Computed values

| crystal | space group | case | method | remark | result | experiment |
|---|---|---|---|---|---|---|
| Cs₂NaC₆N₉ | P6₃/m, no. 176 | (11-20) surface plane, N termination above a half-occupied layer of C₄N₄, a half-occupied layer of C₄N₄, N and N, from the bulk band edges | HSE06 | - | E_vac − E_VBM 7.35 eV | - |
| intermetallic Cu₄AgIn | F-43m, no. 216 | - | r2SCAN | - | atomic volume 14.1 Å³ per atom | - |
| intermetallic Pd₅Pt₂Au₅ | C2/m, no. 12 | - | r2SCAN | - | reflectivity for light of wavelength 450 nm 56 %; reflectivity for light of wavelength 550 nm 62 %; reflectivity for light of wavelength 633 nm 66 %; reflectivity for light of wavelength 650 nm 67 % | - |
| Ge₂Sb₂Te₅ | Cm, no. 8 | (20-1) surface plane, a half-occupied layer of Te termination above Te and Ge | r2SCAN+rVV10 | - | E_vac − E_F 5.12 eV | Ge2Sb2Te5 (metastable rock salt, Fm-3m): work function 5.1 eV (film, (111) face, laser photoemission) |
| K4GeO4 | P21/c | - | r2SCAN | - | oxygen 2p occupation number per atom 5.2; band center ε_2p − E_VBM of occupied O states -1.06 eV | - |
| Hg2GeSiAs4 | I-4 | Ge on Hg's site, site 2a at 0 0 0, in the growth that favours it most | r2SCAN+rVV10 with HSE06 band edges | further charges may be stable | formation energy (charge +2, Fermi level at VBM) 0.31 eV; formation energy (charge +1, Fermi level at VBM) 0.39 eV; formation energy (charge 0, Fermi level at VBM) 0.49 eV | - |
| LaAlTa₂O₈ (lanthanum aluminum tantalum oxide) | P2, no. 3 | - | HSE06+BSE | doubtful | binding energy E_bind of the lowest momentum-direct exciton 0.799 eV; first bright exciton energy E_X 4.725 eV; strong-absorption edge at α = 10 × 10⁴ cm⁻¹ 4.739 eV; spectral reflectance at 589 nm 14.11 %; n(589 nm) 2.203 | - |
| BaInAlF₆ (barium indium aluminum fluoride) | P3m1, no. 156 | - | r2SCAN | - | avg. Bader vol. (Ba) 23.5 Å3; avg. Bader vol. (In) 23.0 Å3; avg. Bader vol. (Al) 3.0 Å3; avg. Bader vol. (F) 13.5 Å3 | - |
| intermetallic Ba₃GaSn₃ | C2/m, no. 12 | - | r2SCAN | - | bulk modulus B 30 GPa | - |
| CsErS₂ (cesium erbium sulfide) | R-3m, no. 166 | - | PBEsol | - | max. atomic spin moment m_s 2.751 μB | - |
| amorphous InZnGaSiOx (In:Zn:Ga:Si = 65:18:11:6) | - | - | r2SCAN+rVV10 | a learned potential made the glass; this method failed its lab check; its conductivities tend to be low | κ_AF at 300 K 0.779 W/(m·K); thermal diffusivity coefficient at 300 K 0.307 mm²/s | - |
| YAu deposited on InAlP₂(001) | - | - | r2SCAN with HSE06 band edges | this method failed its lab check | n-type barrier height 1.14 eV; p-type barrier height 1.09 eV | - |
| Mn₃GeC | I4/mcm, no. 140 | - | r2SCAN, for the best-conducting or the mean polarisation | above a zero of ε1 at 0.29 eV that is too damped to count | lowest plasmon excitation energy (polarization-averaged or polarized along the best-conducting direction) 19.39 eV | - |
| cotunnite-type BaI₂ | - | structure from r2SCAN with the rVV10 vdW correction | RPA | - | E_f -2.11 eV/atom | formation enthalpy -2.08 eV/atom (298 K) |
| Ni₃ZnC (nickel zinc carbide) | Pm-3m, no. 221 | - | r2SCAN | - | interband contribution to ε_2 at 0.5 eV 66; interband contribution to ε_2 at 0.75 eV 50; interband contribution to ε_2 at 1 eV 36; interband contribution to ε_2 at 1.25 eV 15; interband contribution to ε_2 at 1.5 eV 11; interband contribution to ε_2 at 2 eV 16 | - |
| Sc7Al | Fm-3m | - | r2SCAN | - | Drude plasma frequency 2.49 eV; RMS Fermi velocity 2.69 ×10⁵ m/s; bulk resistivity × electron mean free path 22.0 ×10⁻¹⁶ Ω m² | - |
| Ac₂O₂Te | I4/mmm, no. 139 | - | r2SCAN | - | bulk-to-shear modulus ratio 1.95; compressional wave velocity 3.65 km s⁻¹; transverse acoustic velocity 2.01 km s⁻¹; average speed of sound 2.24 km s⁻¹; T_D 229 K; glass limit of κ_lat 0.50 W/(m·K) | - |
| Cd₅ZnSeS₃Te₂ | Cm, no. 8 | (010) biaxial strain, ε = -1% | Stillinger-Weber (force field) | - | atomic volume 26.9 Å³ per atom | - |
| Mn₄ZnSnC₂ (manganese zinc tin carbide) | P-6m2, no. 187 | - | r2SCAN | - | avg. Bader vol. (Mn) 10.4 Å3; avg. Bader vol. (Zn) 16.8 Å3; avg. Bader vol. (Sn) 21.4 Å3; avg. Bader vol. (C) 10.1 Å3 | - |
| CaLa2Ag2Al7 | R3m | - | r2SCAN | - | atomic volume 20.8 Å³ per atom | - |
| FrRb3H4 | I4/mmm | - | r2SCAN+rVV10 | - | energy above the ground-state hull 15 meV per atom; crystallographic density D_x 3.55 g/cm^3; formation energy per atom including spin-orbit coupling -0.253 eV/atom | - |
| BaFeN2 | C2/c | - | r2SCAN | - | one-dimensional r.m.s. amplitude of vibration of barium atoms at 298 K 0.115 Å; one-dimensional r.m.s. amplitude of vibration of iron atoms at 298 K 0.085 Å; one-dimensional r.m.s. amplitude of vibration of nitrogen atoms at 298 K 0.105 Å | - |
| AsTeS₂ | P1, no. 1 | - | r2SCAN+rVV10 and r2SCAN | - | conduction-band Fröhlich electron–phonon coupling constant 0.432; E_b (electron polaron) 11 meV; effective mass of the electron polaron 0.38 m0; average ħω_LO 24 meV | - |
| OsSbTe | P2₁/c, no. 14 | - | r2SCAN+rVV10 | - | crystallographic density D_x 10.88 g/cm^3; energy relative to competing phases -15 meV per atom; E_coh per atom 4.77 eV/atom | density 10.96 g/cm³ (arsenopyrite type, 298 K, X-ray density) |
| Cu₄MnCl₆F | F-43m, no. 216 | - | r2SCAN+U | - | interband contribution to ε_2 at 3 eV 0.50; interband contribution to ε_2 at 5 eV 0.88 | - |
| HgZnSSe | P6₃mc, no. 186 | - | PBEsol | - | G_Hill 21.17 GPa; E_Hill 57.04 GPa; elastic stiffness coefficient c11 89.84 GPa; elastic stiffness coefficient c12 50.44 GPa; elastic stiffness coefficient c13 42.80 GPa | - |
| intermetallic Rb₂Au₃ | Immm, no. 71 | - | r2SCAN | - | perceptual lightness L* 70; CIELAB a* -6; yellowness (b*) -2; colour coordinate C* (CIELAB) 7 | - |
| M'-GdTaO₄(11-1)/monoclinic TaON(111) heterojunction | - | - | r2SCAN+rVV10 with HSE06 band edges | 4f levels left out | valence band offset (GdTaO₄ relative to TaON) -1.50 eV; conduction band offset (GdTaO₄ relative to TaON) 1.02 eV | - |
| CsLiS (cesium lithium sulfide) | R-3m, no. 166 | - | HSE06 | - | E_f -1.08 eV/atom | - |
| Ti5ON4 | C2/m | - | linear response in r2SCAN | - | total EPC strength 0.79 | - |
| ZrSnTe (zirconium tin telluride) | P4/nmm, no. 129 | negative charge carriers (e⁻) | r2SCAN+SOC | The undoped crystal's own electrons and holes change the coefficient by 10 μV/K or more up to 10²¹ per cm³ at 300 K, up to 10²¹ at 600 K and up to 10²¹ at 900 K, and the second set's often at heavier doping and lower temperature too. Those values, of which some even have their sign reversed, hang on the overlap, and on giving electrons and holes the same relaxation time. r2SCAN can close a real gap. HSE06 gives these bands no gap | maximum PF/τ at 300 K 24 ×10¹⁰ W/(m K² s) | - |
| BeRh₂O₄ (beryllium rhodium oxide) | Pnma, no. 62 | (101) surface plane | r2SCAN | - | E_vac − E_VBM 4.92 eV | - |